Calculated properties

compound; space group; case; theory; atomic volume [Å3/atom]; measured
9R-RuBaO3; R-3m; -; r²SCAN; 13.8; volume 13.78 Å³/atom (diffraction)
Cu2Mg5Ca; Immm; -; GGA-PBEsol; 21.2; -
wolframite-type WNiO4; -; -; r2SCAN+U; 10.7; volume 10.65 Å³/atom (diffraction)
CoNi2CuSn4; P3m1; -; r2SCAN+rVV10; 17.1; -
perovskite VDyO3; -; -; r²SCAN; 11.2; -
MnFe3Pd; I4mm; -; PET-OMat-S (machine-learned potential); 12.9; -
Os2GeSi; P21; -; r²SCAN; 14.1; -
PuK2CsCl6; R3; -; r2SCAN+U; 36.9; -
YPd7Si2; I4/mmm; -; r²SCAN; 16.1; -
Zn6Mg6Y; Immm; -; r²SCAN; 18.2; -
SnCr2FeO6; R3; -; GGA-PBEsol; 10.4; -
GaMnGe; P4/nmm; -; r²SCAN; 16.2; -
Ba6N3Te; P2_1/m; -; r2SCAN+rVV10; 33.0; -
ZnAl4As4Se; R3m; -; r²SCAN; 22.9; -
ZnTi2Zr2; C2/c; -; r²SCAN; 18.9; -
AsSeBr; R3m; -; r2SCAN+D3(BJ); 25.9; -
PdRuP; F-43m; -; BLYP; 15.6; -
ordered Ga0.25Al0.75N; P3m1; pressure: 5 GPa; DFT-LDA; 10.2; -
NH4BePO4; Pna21; -; r²SCAN; 8.4; -
AuMoZr2; P4/mmm; -; vdW-DF-cx; 18.7; -
ordered Sr0.5Ca0.5AuIn2; Amm2; -; r²SCAN; 24.6; -
PbMnO4B; Pnma; -; r2SCAN+U+rVV10; 12.2; volume 12.16 Å³/atom (diffraction)
ordered Sn0.75Si0.25; I-42d; -; GGA-PBEsol; 24.0; -
Pu3Br3Cl4; I-43d; -; r2SCAN+U; 28.2; -
CoTiLiH6; F-43m; -; r²SCAN; 6.7; -
C10H9IN2O; P-1; -; HSE06+D3; 11.0; -
ordered Sr1.5Ca1.5Zn; Pmma; -; GGA-PBEsol; 35.5; -
SnAgTe2; R-3m; -; r2SCAN+rVV10; 27.2; -
Mn2Tl3Cl7; I4/mmm; -; r2SCAN+U+rVV10; 26.5; -
Ga4Ta3HfSb4; I4mm; -; r²SCAN; 19.6; -
cubic perovskite OsBaO3; -; -; r²SCAN; 13.1; -
AlBiSrS4; P2_1/m; -; r2SCAN+rVV10; 24.2; -